NbAs(001)/monoclinic HfO2(10-1) by r2SCAN+rVV10 => minimum interfacial distance 1.98 angstrom
Mg6Sn5Bi (Immm) by r2SCAN => reflectance at 450 nm 70 %, reflectance at 550 nm 67 %, reflectance at 633 nm 71 %, reflectance at 650 nm 72 %
P1 S5 Sc6 (C2/m) by r2SCAN => ρλ figure of merit along the worst transport axis 19.8 ×10⁻¹⁶ Ω m²
non-crystalline aluminum silicon barium oxide (Al0.47Si0.35Ba0.18O1.585) by r2SCAN+rVV10 (remark: a learned potential made the glass; this method failed its lab check; its conductivities tend to be low) => Allen–Feldman thermal conductivity κ_AF at T = 600 K 0.920 W/(m K)
inverse perovskite Ca3PbO, (110) facet, top layer a half-occupied layer of Ca, then CaPbO by r2SCAN => surface energy γ 0.9 J/m²
Nb3 Sb2 Te5 (I-43m) by r2SCAN => shear elastic modulus 70.1 GPa, modulus of elasticity 170 GPa, ν 0.21, crystallographic density D_x 7.96 g/cm^3, bulk modulus (K) 98.3 GPa, elastic anisotropy (universal index) 0.09
Mn-Pt compound MnPt4 (I4/m) by r2SCAN => K_0 227 GPa
La-Ru-Rh compound La8RuRh2 (C2/m) by r2SCAN => electron occupation of the 4d subshell per rhodium atom 8.3, mean energy of the filled rhodium 4d states measured from the Fermi level -2.86 eV
hexagonal BN, P_N by r2SCAN+rVV10 with HSE06 band edges => (+/0) thermodynamic transition level above the valence band edge 0.71 eV, (+/0) thermodynamic transition level below the conduction band edge 4.80 eV, (0/-) thermodynamic transition level above the valence band edge 4.86 eV, (0/-) thermodynamic transition level below the conduction band edge 0.66 eV, (-/2-) thermodynamic transition level above the valence band edge 5.47 eV, (-/2-) thermodynamic transition level below the conduction band edge 0.05 eV
Sr2ScTaO6 (strontium scandium tantalum oxide) (C2/m) by r2SCAN => theoretical energy gap 3.9 eV
Ba-Sn compound Ba3Sn (P63/m) by r2SCAN => K_0 11 GPa
Ti-Al compound Ti3Al (I4/mmm) by r2SCAN => K_0 111 GPa [measured: Ti3Al (P63/mmc): bulk modulus 113 GPa]